Simulation summary

Task: estimate the SOGGA result for Y3Rh2Ag [P4/mmm].
Answer: wavenumber of the lowest-lying optical phonon at the Brillouin zone centre (negative if imaginary) 62.26 cm-1

Task: estimate the r2SCAN+U result for tetragonal Tl₂CuNiCl₆ [I4/mmm, no. 139].
Answer: average partial charge on thallium by Bader partitioning 0.80 e, average partial charge on copper by Bader partitioning 1.01 e, average partial charge on nickel by Bader partitioning 1.19 e and average partial charge on chlorine by Bader partitioning -0.63 e

Task: estimate the r2SCAN+rVV10 with HSE06 band edges result for cubic HfO₂(110) on GeAsSe(001).
Answer: band offset VBM(HfO₂) − VBM(GeAsSe) -0.91 eV and band offset CBM(HfO₂) − CBM(GeAsSe) 2.25 eV

Task: estimate the DFT (PBEsol) result for tetragonal Sc₄ZrN₅ [I4/mmm, no. 139].
Answer: G-modulus 173 GPa and E 414 GPa

Q: What does r2SCAN with spin–orbit coupling give for tetragonal Y₃VPt₁₂ [P4/mmm, no. 123]?
A: The orbital moment of V for c-axis magnetisation is 0.077 Bohr magnetons and the m_L(V) with spins along the a direction is 0.039 Bohr magnetons.

Task: estimate the DFT (PBEsol) result for pyrite PdSe₂ (at 8 GPa) (remark: without LO-TO splitting).
Answer: maximum zone-center phonon frequency (no LO-TO splitting) 224 cm-1
As measured, PdSe2 (orthorhombic puckered pentagonal layered, Pbca) at ambient pressure has a highest zone-centre phonon of 271.5 cm⁻¹ (300 K, Raman).

Q: What does r2SCAN+U shifted to the HSE06 gap give for triclinic V₂O₂F₃ [P1̄, no. 2]?
A: The calculated onset energy in excess of the band gap E_g is 0.13 eV, the optical absorption edge at 10 μm⁻¹ (direct transitions only) is 2.29 eV, the optical absorption coefficient for vertical transitions at a wavelength of 589 nm is 0.00 per μm and the theoretical maximum power conversion efficiency of a 0.5 μm thick solar cell from direct absorption is 17.7 %.

Q: What does r2SCAN+U shifted to the HSE06 gap give for triclinic NbV₅(PO₄)₆ [P1, no. 1]?
A: The static refractive index n(0) is 1.85, the electronic dielectric constant is 3.42, the n(589 nm) is 2.02, the Δn(λ → ∞) is 0.119, the Δn at 589 nm is 0.296 and the optical absorption edge at 1 μm⁻¹ (direct transitions only) is 2.07 eV.

Q: What does r2SCAN meta-GGA give for monoclinic Cu₉Ta₈O₂₄ [C2/m, no. 12] (remark: the magnetic order is undecided)?
A: The largest local moment is 0.06 Bohr magnetons and the magnetisation μ_0M is 0.02 T.

Task: estimate the r2SCAN+U result for trigonal Cr₂UO₆ [P3̄1m, no. 162].
Answer: effective mass of holes in the a–b plane 6.2 mₑ and hole effective mass along the c axis 3.8 mₑ

Q: What does r2SCAN meta-GGA give for trigonal Mg₅B₄ [P3̄m1, no. 164]?
A: The formation energy per atom is -0.11 eV atom⁻¹.

Q: What does HSE06 hybrid DFT give for CsMnInF6 [Imma]?
A: The calculated E_g^dir is 3.56 eV.